Simulation summary

1. beta-RbCuC₂: PET-MAD-S 1.6+D3(BJ) (machine-learned potential) atomic volume 24.3 Å3/atom [experimental value: volume = 24.47 Å³/atom (diffraction)]
2. La₂Mg₅Ag₃ (space group Cmc2₁): DFT (r2SCAN) occupation n_5d per La atom 2.8, centre of gravity of the occupied La 5d states with respect to the Fermi energy -1.51 eV, occupation n_4f per La atom 0.1, centre of gravity of the occupied La 4f states with respect to the Fermi energy -1.17 eV, occupation n_4d per Ag atom 9.8, centre of gravity of the occupied Ag 4d states with respect to the Fermi energy -5.22 eV